In the laboratory, TiNiO3 (R-3, hexagonal axes, Z = 6, 295 K, powder X-ray diffraction) shows a unit cell volume of 302 Å³.
In the laboratory, CePO4 (hexagonal, P6222, Z = 3) shows a unit cell volume of 279 Å³.
According to lab measurements, NpO2 (cubic, Fm-3m, 12 atoms per cell) has a unit cell volume of 160 Å³.
In the laboratory, Pb3O4 (Pbam, Z = 4, 200 K, diffraction) shows a unit cell volume of 509 Å³.